{"formula": "CaPd2Ge2", "sg": "I4/mmm", "case": "element: Ge", "xc": "PBEsol, harmonic, at constant volume", "constant-volume heat capacity at 298 K (PBEsol, harmonic approximation) [J/(mol K)]": 119.0, "experiment": "heat capacity = 123 J/(mol K) (ThCr2Si2-type tetragonal, single crystal, 300 K, relaxation calorimetry)"}
{"formula": "Ba₂AuAs (barium gold arsenide)", "sg": "Fm3̄m", "case": "element: Ba", "xc": "PET-OMAD, harmonic (on a structure that the potential relaxed and DFT didn't)", "edge ratio ν_high/ν_low of the lowest-lying vibrational band gap predicted by an ML potential (1 for a gapless spectrum)": 1, "MLIP zero-point energy E_ZPE [meV/atom]": 13.5, "vibrational entropy at 298 K by a learned potential [J/(mol K)]": 214.8, "harmonic heat capacity at 298 K by a learned potential [J/(mol K)]": 98.4, "Ba-projected average phonon frequency ⟨ω⟩ (ML potential) [cm⁻¹]": 73, "one-dimensional root-mean-square displacement of barium at 298 K (MLIP) [Å]": 0.124}
{"formula": "MoPt2-type Pt₂V", "sg": "Immm", "xc": "DFT (PBEsol)", "lowest zone-center optical phonon frequency (negative if imaginary) [cm⁻¹]": 110.6, "isotropically averaged linear thermal expansion coefficient (TEC) at room temperature [ppm/°C]": 7.789, "mean Gruneisen parameter ⟨γ⟩ (300 K)": 2.321, "heat capacity Cp at room temperature [J/(mol K)]": 73.47, "entropy (298.15 K) [J/(mol K)]": 102.84}
{"formula": "TcRhSb₂ (technetium rhodium antimonide)", "sg": "P2₁/c", "case": "element: Sb", "xc": "a learned potential, harmonic, at constant volume, on a structure that the potential relaxed and DFT didn't", "harmonic heat capacity at 298 K by a learned potential [J/(mol K)]": 94.8}
{"formula": "rock-salt tin telluride (SnTe)", "sg": "Fm3̄m", "xc": "DFT-LDA", "isotropically averaged linear thermal expansion coefficient (TEC) at room temperature [ppm/°C]": 17.50, "mean Gruneisen parameter ⟨γ⟩ (300 K)": 1.980, "heat capacity Cp at room temperature [J/(mol K)]": 50.70, "entropy (298.15 K) [J/(mol K)]": 98.60, "experiment": "linear thermal expansion coefficient = 20.8 10⁻⁶/K (300 K), heat capacity = 51.5 J/(mol K) (298.15 K), standard entropy = 100 J/(mol K) (298.15 K)"}
{"formula": "rhodium (Rh)", "case": "P = 15 GPa", "xc": "PET-OMAD-S (machine-learned potential)", "isotropically averaged linear thermal expansion coefficient (TEC) at room temperature [ppm/°C]": 5.744, "mean Gruneisen parameter ⟨γ⟩ (300 K)": 2.229, "heat capacity Cp at room temperature [J/(mol K)]": 23.29, "entropy (298.15 K) [J/(mol K)]": 27.33, "experiment": "Rh (Fm-3m) at ambient pressure: linear thermal expansion coefficient = 8.3 10⁻⁶/K (mean coefficient); Rh (fcc, Fm-3m) at ambient pressure: Grüneisen parameter = 2.3 (293 K), heat capacity = 24.7 J/(mol K) (298 K), standard entropy = 31.8 J/(mol K) (298 K)"}
{"formula": "SnSi₂ (tin silicide)", "sg": "P3m1", "xc": "PET-OMAD-S (machine-learned potential)", "entropy (298.15 K) [J/(mol K)]": 85.74}
{"formula": "Sc2HfSnB", "sg": "P4/mmm", "xc": "PBEsol, quasi-harmonic to first order, at constant pressure, with the electrons' part, if any", "PBEsol specific heat at constant pressure at room temperature [J/(mol K)]": 111.0}